{"formula": "tetragonal VZrC2", "sg": "P4/mmm, No. 123", "xc": "DFT-LDA", "average volume per atom [Å³/atom]": 10.6}
{"formula": "orthorhombic TiSBr", "sg": "Pmmn, No. 59", "xc": "rev-vdW-DF2", "average volume per atom [Å³/atom]": 21.3}
{"formula": "cubic lead fluoride (PbF2)", "sg": "Fm-3m, No. 225", "xc": "GGA-PBE", "average volume per atom [Å³/atom]": 17.7, "measured": "volume = 18.02 Å³/atom (diffraction)"}
{"formula": "trigonal Cu2KS2", "sg": "P-3m1, No. 164", "xc": "r2SCAN+rVV10", "average volume per atom [Å³/atom]": 18.9}